First-principles data

With r2SCAN+rVV10, we obtain for Ba3AlS4Cl (Pnma) an electron density-of-states effective mass of 0.85 m0, an effective density of states in the conduction band at 300 K of 2e+19 cm^-3, an energy offset of the second conduction band from the first of 0.14 eV, a hole effective mass m_p* of 1.6 m0, a m*_DOS,h of 3.4 m0 and a N_V (300 K) of 1.6e+20 cm^-3.
With r2SCAN+rVV10, we obtain for Pm-3m MgAu(110) on P63/mmc Zr2N2S(0001) a minimum distance across the interface d_min of 2.15 Å and a potential step due to the interface dipole of -0.11 eV.
With DFT (r2SCAN), we obtain for rhombohedral Li3Pt2In3 (R3m) an ε_2^inter(3 eV) of 7.6 and an ε_2^inter(5 eV) of 5.0.
Calculations on tetragonal Mg5Pd4Pt (P4/mmm) with MACE-MPA-0 (machine-learned potential) (remark: doubtful: it relaxed to a cell whose proportions differ from the given one's by over 8%) yield a C44 of 59.16 GPa and a ν_VRH of 0.346.
With DFT (r2SCAN), we obtain for SrZnF6 (P-1) an incompressibility of 35 GPa.
With DFT (r2SCAN), we obtain for hexagonal ZrPtGe (P6_3mc) (remark: doubtful) a bulk resistivity at room temperature of 63.9 μΩ cm. When ZrPtGe (Pnma) is measured, the resistivity is 431 μΩ cm (polycrystal, 300 K, four-probe).
With r2SCAN+rVV10, we obtain for C14H10F6N2 (P-1) an electron density-of-states effective mass of 11 m0, an effective density of states in the conduction band at 300 K of 9.5e+20 cm^-3, an energy offset of the second conduction band from the first of 0.19 eV, a hole effective mass m_p* of 23 m0, a m*_DOS,h of 12 m0 and a N_V (300 K) of 9.8e+20 cm^-3.
Calculations on Im-3m W(110) on I-42d ZnSnSb2(110) with r2SCAN+rVV10 with HSE06 band edges (remark: this method failed a lab check: a barrier's change between two metals on one substrate) yield a Schottky barrier to the conduction band of 0.12 eV and a Schottky barrier to the valence band of 0.24 eV.
Calculations on monoclinic RbBiCoCl6 (C2) with r2SCAN+U+rVV10 yield an energy above the convex hull of 40 meV atom⁻¹, a calculated density of 3.40 g/cc and a ΔH_f (incl. SOC) of -1.311 eV per atom.
With DFT (r2SCAN), we obtain for cubanite (CuFe2S3) (Pnma) (at 300 K) a lattice thermal conductivity (k_L) of 6.6 W m⁻¹ K⁻¹, an isotopically pure κ_ph of 6.7 W m⁻¹ K⁻¹, a lattice contribution to the thermal conductivity with 100 nm grains of 3.2 W m⁻¹ K⁻¹, a thermal diffusivity of the lattice of 3.3 mm²/s, a volumetric heat capacity at constant volume of 2.02 MJ/(m³ K) and a heat-capacity-weighted phonon–phonon linewidth in per cent of frequency of 2.1.
Calculations on hole carriers in tetragonal TaO2 (I4_1/a) with HSE06 + spin-orbit coupling (remark: The holes are so heavy that they may hop rather than move in bands, which the calculation assumes) yield a thermopower S with 1e+18 carriers/cm³ at 900 K of 502 μV/K, a thermopower S with 1e+19 carriers/cm³ at 900 K of 638 μV/K, a thermopower S with 1e+20 carriers/cm³ at 900 K of 444 μV/K and a thermopower S with 1e+21 carriers/cm³ at 900 K of 253 μV/K.
With HSE06 + spin-orbit coupling, we obtain for free carriers (electrons) in cubic ordered Sn0.5Si0.5F3 (Fm-3m) a maximum power factor per unit relaxation time (PF/τ) at 300 K of 14 ×10¹⁰ W/(m K² s), a maximum power factor per unit relaxation time (PF/τ) at 600 K of 36 ×10¹⁰ W/(m K² s) and a maximum power factor per unit relaxation time (PF/τ) at 900 K of 53 ×10¹⁰ W/(m K² s).